## disodium molybdate (space group #70)
r²SCAN results
remark: without LO-TO splitting
highest optical phonon frequency at Γ: 918 cm⁻¹
measured: Na2MoO4 (cubic spinel, Fd-3m): highest zone-centre phonon 888 cm⁻¹ (powder, 300 K, Raman spectroscopy)

## LuIn3 (space group Pm-3m)
PET-OMat-S (machine-learned potential) results
remark: without LO-TO splitting
highest optical phonon frequency at Γ: 131 cm⁻¹